Computed values

spinel silicon nitride, +5.4% [001]/[110] shear strain by r2SCAN meta-GGA => static k value 12.1; vs lab value: unstrained Si3N4 (phase not stated): static permittivity = 7.5 (300 K)
YSb3O9 (Cmcm) by r2SCAN meta-GGA => static k value 14.2
chalcopyrite InAlAs2 (I-42d) by r2SCAN and r2SCAN+rVV10 => static k value 12.3
cubic GeIrV (F-43m) by r2SCAN meta-GGA => static k value 38.9
rhombohedral As3CsHf2O12 (R-3c) by r2SCAN meta-GGA => static k value 9.6
orthorhombic MgSe3TeZn3 (Amm2) by DFT (PBEsol) (remark: doubtful) => static k value 9.9
SrZnGeS4 (I-4) by DFT (PBEsol) => static k value 9.9
monoclinic Ga2GeMgO6 (C2/c) by r2SCAN meta-GGA => static k value 11.8
rhombohedral Ba4SSe3 (R-3m) by DFT (PBEsol) => static k value 14.1
monoclinic CdK2S4Sn (C2), +1.6% strain along [010], no Poisson relaxation by DFT (PBEsol) => static k value 9.6
hexagonal molybdic oxide (P63) by HSEsol => static k value 15.0; vs lab value: MoO3 (phase not stated): static permittivity = 12 (77 K, at 10 kHz)
cubic Eu3F10Rb (Fm-3m) by r2SCAN and HSE06 => static k value 9.5
MgTa2O6 (Pbcn) by r2SCAN meta-GGA => static k value 17.6; vs lab value: MgTa2O6 (P42/mnm): static permittivity = 30.5 (powder, microwave dielectric measurement)
monoclinic AgAsO5Sn (C2/c) by r2SCAN meta-GGA => static k value 10.2
ilmenite nickel titanium oxide by PBEsol+U => static k value 20.1; vs lab value: static permittivity = 18 (ceramic)
triclinic CuH6O14Pb4S2 (P-1) by r2SCAN and HSE06 => static k value 15.7
monoclinic CsF4O2OsRb (Cm), under biaxial strain of +1.5% in the (001) plane by r2SCAN meta-GGA => static k value 8.6
Sc(NH3)Br3 (P-1) by r2SCAN and r2SCAN+rVV10 => static k value 6.1
KCuHfS3 (Cmcm) by r2SCAN meta-GGA => static k value 27.4
ZrSeS2 (P21/m) by r2SCAN and r2SCAN+rVV10 => static k value 10.7
tetragonal AlInSe4Zn (I-4) by r2SCAN and r2SCAN+rVV10 => static k value 9.4
orthorhombic CaMgO6Sn2 (Amm2), 1/1 superlattice by DFT (PBEsol) => static k value 42.7
Al4As2O9 (Pbam) by r2SCAN meta-GGA => static k value 8.6
monoclinic NiO6TaV (C2/m) by r2SCAN, with HSE06's ε∞ => static k value 22.7